| formula | symmetry | case | functional | remark | result | experiment |
|---|---|---|---|---|---|---|
| AlBiO3 | Pcca | hole-type charge carriers | r2SCAN + SOC | - | S (600 K, doping 1e+18 cm⁻³) 697 μV K⁻¹; S (600 K, doping 1e+19 cm⁻³) 499 μV K⁻¹; S (600 K, doping 1e+20 cm⁻³) 305 μV K⁻¹; S (600 K, doping 1e+21 cm⁻³) 131 μV K⁻¹ | - |
| Sc2CaSe4 | P2/m | - | r2SCAN+rVV10 | - | bulk modulus divided by modulus of rigidity 1.48; speed of longitudinal sound waves 4.85 km/s; transverse sound velocity 2.89 km/s; mean sound velocity vm 3.20 km/s; Debye temperature 325 K; glass limit of κ_lat 0.69 W/mK | - |
| (010) Pt3Ta2S8 surface | Pbam | terminated by S over Pt and S, from the bulk band edges | r2SCAN | - | surface ionisation energy 5.79 eV | - |
| a-In–Si–W–O (17.7 at.% In, 9.5 at.% Si, 6.8 at.% W and 66 at.% O) | - | - | r2SCAN+rVV10 | a learned potential made the glass | optical dielectric constant 3.53; static permittivity εs 11.1 | - |
| Al3AgPa2 | P6_3/mmc | - | r2SCAN | - | Pa 6d partial density of states at the Fermi level per eV per Pa atom 0.54; Pa 5f partial density of states at the Fermi level per eV per Pa atom 1.40; Ag 4d partial density of states at the Fermi level per eV per Ag atom 0.090; Al 3p partial density of states at the Fermi level per eV per Al atom 0.17 | - |
| Co4ZnO8 | C2/m | temp. 300 K | r2SCAN+U | - | lattice thermal conductivity 10 W/mK; κL (isotopically pure) 10 W/mK; polycrystalline lattice thermal conductivity (100 nm grain size) 8.2 W/mK; thermal diffusivity due to phonons 3.5 mm²/s; constant-volume volumetric heat capacity ρc_v 2.85 MJ/(m³ K); mode-heat-capacity-weighted average anharmonic linewidth as a percentage of frequency 1.6 | - |
| K3YAc2Se6 | C2/m | - | r2SCAN+rVV10 | - | Se 4p electron count per atom (filled states) 4.8; DOS-weighted average of E − E_VBM over occupied Se 4p states -1.11 eV | - |
| gallium nitride (10-10) contacted by Pd5B2 | - | - | r2SCAN | - | interface energy per unit area 1.37 J/m2 | - |
| Rh2O3(II)-type Ga2O3 | - | self-localized electron | r2SCAN | no self-trapped carrier was found | energy gain of the trapped state over the delocalized state 0.00 eV | - |
| AuRbC2 | P4_2/mmc | - | r2SCAN | - | maximum zone-centre phonon frequency ω_max of the modelled cell 2036 cm⁻¹ | - |
| Pnma CaZrO3(010) on P-62m SrP(10-10), fit 2 | - | - | r2SCAN+rVV10 | - | W_sep 1.27 J/m2; shortest film–substrate distance 2.37 Å; interfacial dipole 0.137 eV | - |
| Mn5Si2 | P4_12_12 | - | r2SCAN | - | Mn 3d electron count per atom (filled states) 5.8; barycentre of the filled part of the Mn 3d band referenced to the Fermi energy -2.66 eV; Si 3p electron count per atom (filled states) 3.3; barycentre of the filled part of the Si 3p band referenced to the Fermi energy -4.12 eV | - |
| Si10C9 | C222 | - | r2SCAN | - | modulus of rigidity (G) 170 GPa; Young's modulus (Y) 402 GPa | - |
| beta-BeO | - | [100] axis strained uniaxially by +3% | HSE06+BSE | - | EB of the lowest-lying direct exciton 0.699 eV; lowest bright exciton energy 8.353 eV; BSE refractive index at 589 nm 1.756 | unstrained BeO (P63mc): refractive index 1.716 (powder, fired at 1300 C); unstrained BeO (wurtzite, P63mc): exciton binding energy 175 meV |
| AlGa3NAs3 | Amm2 | - | r2SCAN | - | electronic density of states near the Fermi level (within about 0.2 eV) 0.084 states/eV per atom | - |
| CaRhGe3 | I4mm | - | r2SCAN | - | average volume of calcium atoms by Bader partitioning 14.1 Å³; average volume of rhodium atoms by Bader partitioning 21.8 Å³; average volume of germanium atoms by Bader partitioning 20.2 Å³ | - |
| Sr2Eu2Bi2O | I4/mmm | - | r2SCAN+rVV10 | - | Eu local moment 6.67 Bohr magnetons; Bi local moment -0.06 Bohr magnetons; O local moment -0.08 Bohr magnetons | - |
| Cu13Ge3WS16 | P-43n | - | r2SCAN | - | real part of the dielectric function at 633 nm 9.7; imaginary part of the relative permittivity at 633 nm 6.5 | - |
| C7H13CoN12 | P-1 | - | r2SCAN+rVV10 | - | electron density-of-states effective mass 14 m_0; electron effective density of states (Nc) at 300 K 1.4e+21 cm⁻³; spacing of the two lowest CBs 0.01 eV; effective hole mass 34 m_0; mh* (DOS) 12 m_0; effective valence band density of states (300 K) 1.1e+21 cm⁻³ | - |
| CdAu2GeSe2Te2 | Fmm2 | - | PBEsol | - | formation energy from the elements -0.10 eV atom⁻¹ | - |
| AgZnPd4Ca4 | C2/m | - | r2SCAN | - | frequency of the lowest Γ-point optical mode (negative values denote imaginary frequencies) 57.74 cm⁻¹ | - |
| CaY2ScAs4 | P2/m | - | r2SCAN | - | modulus of rigidity (G) 39.3 GPa; Young's modulus (Y) 100 GPa; Poisson's ratio 0.27; volumetric mass density 4.87 g/cc; modulus of hydrostatic compression 73.6 GPa; universal anisotropic index 1.1 | - |
| Co2SrBaO6 | P-6m2 | - | revTPSS | - | net spin moment 0.20 μ_B/atom | - |
| Al3Cr2Mo4C3 | C2/c | - | r2SCAN | - | Cr local moment 2.00 Bohr magnetons | - |
| cubic Dy2O3 | - | - | r2SCAN | - | volume 14.9 Å³/atom | volume 15.01 Å³/atom (diffraction) |
| CaCs4F5 | I4/m | - | r2SCAN | - | interstitial electron count per f.u. 0.30 | - |
| Bi4Pd3RhBa2 | P-4m2 | - | r2SCAN+rVV10 | - | density of states at the Fermi level 0.59 per eV per atom | - |
| V3SnO8 | P1 | temp. 300 K | r2SCAN+U | - | heat-carrier mean free path (median) 53 nm; median speed of heat-carrying phonons 3.9 km/s; thermal-conductivity-weighted median phonon lifetime 12 ps | - |
| Sr2Fe3Sb(PO4)6 | R3 | - | r2SCAN+U | - | in-plane (ab) electron effective mass 31 m_0; me*[001] 25 m_0 | - |
| SnMg4Se6 | Cc | - | r2SCAN+rVV10 shifted to the HSE06 gap | - | calculated excess of the optical onset over the energy gap 0.05 eV; E_onset (direct absorption, α = 10/μm) 3.30 eV; α_dir(589 nm) 0.00 per μm; ideal solar cell efficiency for a 0.5 μm thick absorber with direct absorption only 8.0 % | - |
| ZnMgLa | P-6m2 | - | r2SCAN | - | density of states at the Fermi level 0.78 per eV per atom | - |
| HgCu2SiS4 | Pmn2_1 | Si 2p3/2 photoelectron line | HSE06 | - | BE relative to the VBM 100.50 eV | - |